Calculated properties

* yttrium platinum borocarbide [#139]: DFT-r2SCAN mean atomic volume 12.8 Å³ per atom
* CuPd7Mn13 [#44]: DFT-r2SCAN mean atomic volume 14.6 Å³ per atom
* BiLiO2 [#129]: r²SCAN+D3(BJ) mean atomic volume 13.7 Å³ per atom [expt.: BiLiO2 (Ibam): volume 14.51 Å³/atom (diffraction)]
* Zr3MgN [#47], biaxial ε∥ = -3.6%, (100) plane: DFT (LDA) mean atomic volume 17.3 Å³ per atom
* NiBeSi [P42/mmc]: DFT-r2SCAN mean atomic volume 11.8 Å³ per atom
* In2B3NSb4 [#160]: SOGGA mean atomic volume 19.4 Å³ per atom
* Ir2TiZrLa [#119]: DFT-r2SCAN mean atomic volume 21.5 Å³ per atom
* GaLiSbH [#156]: vdW-DF2 mean atomic volume 22.5 Å³ per atom
* Ba3PtAu2Al9 [P4/nmm]: DFT-r2SCAN mean atomic volume 22.7 Å³ per atom
* Al2Au8Cu3 [#12]: DFT-r2SCAN mean atomic volume 16.7 Å³ per atom
* Ir3Cr [#221], [111] axis strained uniaxially by +1%: DFT-PBEsol mean atomic volume 13.6 Å³ per atom
* Pd5AuAgIn5 [Cm], -0.5% biaxial strain in the (100) plane: DFT-PBEsol mean atomic volume 19.9 Å³ per atom